DFT results

compound	space group	case	functional	mean atomic volume [Å3/atom]	lab value
Al2Ir	Immm, No. 71	-	DFT (LDA)	13.6	-
NpCaNaCl6	P-31c, No. 163	-	r²SCAN+U	29.1	-
MgCu2Au	I-4m2, No. 119	-	PET-MAD-S 1.6 (machine-learned potential)	14.4	-
sphalerite-type CdSe	-	-2.4% uniaxial strain along [111]	WC	27.9	unstrained CdSe (P63mc): volume = 28.05 Å³/atom (diffraction)
SnPd8V2	C2/m, No. 12	-	DFT (r2SCAN)	15.2	-
Cu5Ba2F14	C2/c, No. 15	-	DFT (r2SCAN)	13.2	volume = 13.23 Å³/atom (diffraction)
BaB3N3F2	P321, No. 150	-	r²SCAN+rVV10	12.9	-
CuV3O8	P-1	-	DFT (r2SCAN)	12.6	-
NbTiNH	P3m1, No. 156	-	DFT (r2SCAN)	10.2	-
TiRu5	Cmmm	-	DFT (r2SCAN)	14.0	-
SnNiTeO6	P-31c, No. 163	-	r²SCAN+U	11.5	-
GaMo2C	R3m, No. 160	-	DFT (r2SCAN)	13.1	-
VSi2	I4/mmm	-	DFT-PBEsol	12.5	VSi2 (P6422): volume = 12.82 Å³/atom (diffraction)
SnBe4S4	I4/m, No. 87	-	r²SCAN+rVV10	15.8	-
Ga2Al2Cr	Fmmm, No. 69	-	hybrid DFT (HSE06)	17.6	-
Zn3Ir2Sc3	P-62m, No. 189	-	DFT (r2SCAN)	17.8	-
PuCeLi2Cl8	P2/m, No. 10	-	r²SCAN+U	26.8	-
Sr3RuFe2O9	P-3m1	-1% biaxial strain in the (11-20) plane	PET-OMat-S (machine-learned potential)	12.3	-
GaTi4B2S	P-6m2, No. 187	-	DFT (r2SCAN)	14.0	-
ordered Zr0.5Ti1.5Ge	I4mm, No. 107	-	DFT (r2SCAN)	17.4	-
MgTeO3	Pnma	-	DFT (r2SCAN)	13.7	-
MgTa2N4	P41212	-	DFT (r2SCAN)	12.2	-
VPdAsO	P4/nmm	-	DFT (r2SCAN)	15.0	-
InGa2Al3As6	P3m1	+3% biaxial strain in the (0001) plane	DFT (r2SCAN)	24.9	-
UDy4C4	C2/m, No. 12	-	DFT (r2SCAN)	18.0	-
Pd3PtNb2	Pmm2, No. 25	+0.75% biaxial strain in the (100) plane	DFT (r2SCAN)	15.8	-
Ni2Cu3LiGe2S8	P2, No. 3	-	DFT (r2SCAN)	18.2	-
Cu2BaGeS3Se	P1, No. 1	-	DFT (r2SCAN)	23.0	-
C6H8ClN3O5	P-1, No. 2	-	r²SCAN+rVV10	9.6	volume = 10.70 Å³/atom (298 K, diffraction)
Pd4FeMn	Cmmm, No. 65	-	DFT (r2SCAN)	14.5	-
Ni3Ru3CuMo	Pmm2, No. 25	-	r²SCAN+rVV10	12.4	-
PbCl2	P21/m, No. 11	+1% biaxial strain in the (100) plane	hybrid DFT (HSE06)	30.7	unstrained PbCl2 (Pnma): volume = 25.91 Å³/atom (diffraction)